First-principles data

Calculations on CaO (space group P63/mmc) (+1.5% isotropic strain within the (0001) plane) with DFT-r2SCAN (remark: without LO-TO splitting) yield a highest phonon wavenumber at q = 0 (without LO–TO splitting) of 524 cm-1. Measurements on unstrained CaO (Fm-3m) find a highest zone-centre phonon of 295 cm⁻¹ (infrared dielectric response).

Calculations on Mn(BH4)2 (space group I41/acd) with DFT-r2SCAN yield an unsigned quadrupole coupling constant (QCC) of B of 0.392 MHz and a highest-frequency B NQR line of 0.196 MHz.

With DFT-PBEsol, we obtain for Ag5Se2Cl (space group C2/m) (remark: doubtful: it relaxed to a cell whose proportions differ from the given one's by over 8%; without LO-TO splitting) a highest phonon wavenumber at q = 0 (without LO–TO splitting) of 222 cm-1.

Calculations on hole transport in Pb2As3O6Br (space group P21/m) with HSE06 + spin-orbit coupling yield a thermopower S with 1e+18 carriers/cm³ at room temperature of 622 uV/K, a thermopower S with 1e+19 carriers/cm³ at room temperature of 425 uV/K, a thermopower S with 1e+20 carriers/cm³ at room temperature of 233 uV/K and a thermopower S with 1e+21 carriers/cm³ at room temperature of 78 uV/K.

With r2SCAN and r2SCAN+rVV10, we obtain for Au3InTiTe4 (space group P-43m) (remark: signs depend on the cell's orientation) an electronic contribution to the electro-optic coefficient r41 of 3.56 pm/V.

Calculations on Mg2AgZnGa (space group P21/m) with DFT-r2SCAN yield a spectral reflectance R(λ) at 450 nm of 75 %, a spectral reflectance R(λ) at 550 nm of 72 %, a spectral reflectance R(λ) at 633 nm of 71 % and a spectral reflectance R(λ) at 650 nm of 71 %.

Calculations on TlPbUCl6 (space group P-31c) with r2SCAN+U yield a hull distance of 54 meV atom⁻¹ and a ρ_calc of 4.51 g/cc.

Calculations on NiRh3Pt (space group C2/m) with DFT-r2SCAN yield a dNN(Rh–Rh) of 2.58 Å, a dNN(Pt–Pt) of 2.62 Å and a shortest Ni–Rh distance of 2.63 Å.